Task: estimate the r²SCANh result for La3SbO7 [Cmcm].
Answer: formation enthalpy -3.18 eV atom⁻¹

Q: What does r²SCAN+rVV10 give for AuBrF$_2$ [C2/m, No. 12]?
A: The first-neighbor distance r(Au–F) is 1.95 Å and the first-neighbor distance r(Au–Br) is 2.42 Å.

Q: What does DFT-r2SCAN give for Na$_2$Ca$_2$SbBi [P4mm, No. 99]?
A: The formation enthalpy is -0.79 eV atom⁻¹.

Task: estimate the r²SCAN shifted to the HSE06 gap result for CsAcGeO$_4$ [P2$_1$/m, No. 11].
Answer: direct-transition absorption onset at α = 1 × 10⁴ cm⁻¹ 5.44 eV, theoretical absorption threshold measured from the band-gap energy 0.17 eV, direct-transition absorption onset at α = 10 × 10⁴ cm⁻¹ 6.34 eV, direct absorption coefficient at 589 nm 0.00 per μm and maximum theoretical PV efficiency for a 0.5-micrometer-thick absorber (direct absorption only) 0.0 %

Task: estimate the DFT-r2SCAN result for BaNi$_2$In$_9$ [P6/mmm, No. 191].
Answer: theoretical E$_g$ 0.00 eV

Task: estimate the r²SCAN+rVV10 result for Rb2LiCoCl6 [P-3m1].
Answer: volume 23.6 Å^3/atom

Q: What does DFT-HSE06 give for CaLa$_2$AuAl$_3$Ge$_2$ [Amm2, No. 38]?
A: The theoretical E$_g$ is 0.00 eV.

Q: What does DFT-r2SCAN give for Hf3Zr3CrBi2 [P-62m]?
A: The net spin moment is 0.30 μB/atom.

Q: What does DFT-r2SCAN give for BaSrF$_4$ [I4$_1$/amd, No. 141] (calculated at 300 K)?
A: The upper cut-off frequency enclosing 50% of the integrated spectral thermal conductivity κ(ω) is 49 cm-1 and the upper cut-off frequency enclosing 90% of the integrated spectral thermal conductivity κ(ω) is 180 cm-1.

Task: estimate the DFT-r2SCAN result for PdCuGa6 [C2/m].
Answer: Bader volume averaged over Pd sites 18.2 Å³, Bader volume averaged over Cu sites 13.2 Å³ and Bader volume averaged over Ga sites 17.2 Å³

Task: estimate the PBEsol+U result for PrNiSi [P4/nmm].
Answer: density of states N(E) averaged over approximately E$_F$ ± 0.2 eV 0.974 states/eV per atom, degree of spin polarisation around E$_F$ 22.32 % and largest single-site spin moment (m$_{max}$) 1.979 μB

Task: estimate the DFT-r2SCAN result for the Co 2p photoelectron line of Ba$_2$BiCoO$_6$ [I4/mmm, No. 139] (reference: CoTe2, in space group 164).
Answer: initial-state BE shift 2.14 eV

Q: What does r²SCAN+rVV10 give for NiMnFeSe$_3$ [P2$_1$/m, No. 11]?
A: The first-neighbor distance r(Ni–Se) is 2.36 Å, the first-neighbor distance r(Fe–Se) is 2.40 Å and the first-neighbor distance r(Mn–Se) is 2.50 Å.

Q: What does DFT-HSE06 give for Cs2Cd2PBi [P4mm]?
A: The theoretical E$_g$ is 0.45 eV.

Task: estimate the DFT-HSE06 result for HfWN [P4/nmm] (remark: without LO-TO splitting).
Answer: highest-frequency Γ mode without LO–TO splitting 586 cm-1

Q: What does r²SCAN with spin–orbit coupling give for negative charge carriers (e⁻) in BaZn$_2$(BO$_3$)$_2$ [P2$_1$2$_1$2$_1$, No. 19]?
A: The max. power factor/τ (T = 300 K) is 2.9 ×10¹⁰ W/(m K² s), the max. power factor/τ (T = 600 K) is 8.0 ×10¹⁰ W/(m K² s) and the max. power factor/τ (T = 900 K) is 14 ×10¹⁰ W/(m K² s).

Task: estimate the r²SCAN+rVV10 result for BiAsO3 [P21/c].
Answer: second-order elastic constant C$_{11}$ 95.8 GPa, second-order elastic constant C$_{12}$ 18.5 GPa, second-order elastic constant C$_{13}$ 20.6 GPa, second-order elastic constant C$_{22}$ 65.2 GPa, second-order elastic constant C$_{23}$ 19.7 GPa and second-order elastic constant C$_{33}$ 87.3 GPa

Q: What does DFT-r2SCAN give for Sc$_5$RuPt$_4$ [P4/mmm, No. 123]?
A: The D(E$_F$) is 0.46 per eV per atom.

Task: estimate the HSE06 with spin–orbit coupling result for negative charge carriers (e⁻) in Cs$_3$CdCl$_5$ [I4/mcm, No. 140].
Answer: thermopower at 600 K for a doping level of 1e+18 cm⁻³ -500 μV/K, thermopower at 600 K for a doping level of 1e+19 cm⁻³ -304 μV/K and thermopower at 600 K for a doping level of 1e+20 cm⁻³ -129 μV/K

Task: estimate the DFT-r2SCAN result for Sc$_3$CoGa$_3$Sn$_2$ [P-62m, No. 189].
Answer: Bader volume averaged over Sc sites 12.2 Å³, Bader volume averaged over Co sites 16.6 Å³, Bader volume averaged over Ga sites 18.5 Å³ and Bader volume averaged over Sn sites 31.1 Å³

Task: estimate the r²SCAN+U result for VO2 [P-1].
Answer: bulk modulus B$_0$ 95 GPa
Experiment gives VO2 (monoclinic M1, P21/c) a bulk modulus of 213 GPa (300 K, high-pressure powder XRD).

Q: What does DFT-PBEsol give for Mg$_3$BN$_3$ [P4/mmm, No. 123] ((001) plane strained biaxially by -3%)?
A: The volume is 10.2 Å^3/atom.
As measured, unstrained Mg3BN3 (P63/mmc) has a volume of 12.46 Å³/atom (diffraction).

Q: What does r²SCAN+rVV10 give for CaLaN [P4/nmm]?
A: The formation enthalpy is -1.00 eV atom⁻¹.

Q: What does r²SCAN+rVV10 give for stannite Cu$_2$ZnSiTe$_4$ [I-42m, No. 121] (calculated at 600 K)?
A: The a-axis lattice thermal conductivity is 4.3 W m⁻¹ K⁻¹, the lattice contribution to the b-axis thermal conductivity is 4.3 W m⁻¹ K⁻¹ and the lattice part of the thermal conductivity along c is 3.5 W m⁻¹ K⁻¹.

Q: What does DFT-PBEsol give for 15R-ZnS [R3m] (-0.8% biaxial strain in the (0001) plane)?
A: The volume is 19.0 Å^3/atom.
In experiments on unstrained ZnS (15-layer polytype, R3m), the volume is 19.85 Å³/atom (diffraction).

Task: estimate the r²SCAN+rVV10 with HSE06 band edges result for N on O's site in MgMoTeO6 [P21212] (site 4c at 0.23 0.17 0.21) (remark: further charges may be stable).
Answer: zero-phonon line for electron capture in charge state 0 2.80 eV, structural relaxation energy after a defect of charge 0 captures an electron 0.82 eV, average phonon energy for electron capture in charge state 0 65 meV, Huang–Rhys factor (lower bound) for electron capture in the 0 charge state 12.6, classical barrier for nonradiative electron capture in the 0 charge state 1.19 eV and vertical emission energy for radiative electron capture by the 0 state 1.98 eV

Q: What does r²SCAN+rVV10 give for a CsCl-type PrCd(100)/rock-salt KF(100) junction (remark: this method failed a lab check: work of separation)?
A: The interface separation energy is 0.703 J/m^2.

Task: estimate the DFT-r2SCAN result for Y$_2$CoRhAl$_4$ [Amm2, No. 38].
Answer: D(E$_F$) 0.64 per eV per atom

Task: estimate the r²SCAN+U result for perovskite TmMnO$_3$.
Answer: Pugh ratio (K/G) 2.30, longitudinal sound velocity 5.94 km/s, S-wave velocity V$_S$ 3.12 km/s, Debye-averaged speed of sound 3.49 km/s, Debye temperature θ$_D$ 467 K and amorphous limit of the lattice thermal conductivity 1.4 W m⁻¹ K⁻¹

Task: estimate the r²SCAN+rVV10 shifted to the HSE06 gap result for Cs$_2$LiAgSe$_2$ [Ibam, No. 72].
Answer: theoretical absorption threshold measured from the band-gap energy 0.17 eV, direct-transition absorption onset at α = 10 × 10⁴ cm⁻¹ 3.58 eV, direct absorption coefficient at 589 nm 0.00 per μm and maximum theoretical PV efficiency for a 0.5-micrometer-thick absorber (direct absorption only) 9.5 %

Task: estimate the r²SCAN+rVV10 with HSE06 band edges result for Ta vacancy in Tl3Cu3Ta2S8 [C2] (remark: further charges may be stable).
Answer: photoluminescence linewidth at room temperature for recombination of a valence-band hole with the defect in charge state -3 0.30 eV

Q: What does r²SCAN+rVV10 give for Rb2PbPuBr8 [P2/m]?
A: The volume is 39.1 Å^3/atom.